Simulation summary

r2SCAN+rVV10 run on hexagonal Au5Ba in P6/mmm finished: V/N = 22 Å^3/atom [experimental value: volume 21.23 Å³/atom (diffraction)]
r2SCAN+U run on monoclinic Ni9Li36Ge2O31 in C2 finished: V/N = 9 Å^3/atom
r2SCAN+U run on triclinic Fe8Ca7LiTe8O48 in P1 finished: V/N = 13 Å^3/atom
r2SCAN+rVV10 run on CoSnCl5F in P1, at 2 GPa finished: V/N = 20 Å^3/atom
r2SCAN meta-GGA run on rhombohedral ZnCu2PdY4 in R-3m finished: V/N = 21 Å^3/atom
r2SCAN+U run on orthorhombic CuNd2O4 in Cmce finished: V/N = 13 Å^3/atom [experimental value: CuNd2O4 (I4/mmm): volume 13.45 Å³/atom (20 K, diffraction)]
r2SCAN+D3(BJ) run on rhombohedral HfTeH2 in R-3m finished: V/N = 15 Å^3/atom
r2SCAN meta-GGA run on V in Fd-3m finished: V/N = 14 Å^3/atom [experimental value: V (Im-3m): volume 13.89 Å³/atom (diffraction)]
PET-MAD-S 1.6 (machine-learned potential) run on hexagonal IrGe in P6_3/mmc finished: V/N = 16 Å^3/atom [experimental value: IrGe (Pnma): volume 15.37 Å³/atom (diffraction)]
DFT (PBEsol) run on Y3Pt2Au3 in P-62m finished: V/N = 21 Å^3/atom
WC run on tetragonal HgNa2SiS4 in I-42m finished: V/N = 24 Å^3/atom
r2SCAN meta-GGA run on orthorhombic ordered V3Sn0.25Ge0.75 in Pmmm finished: V/N = 14 Å^3/atom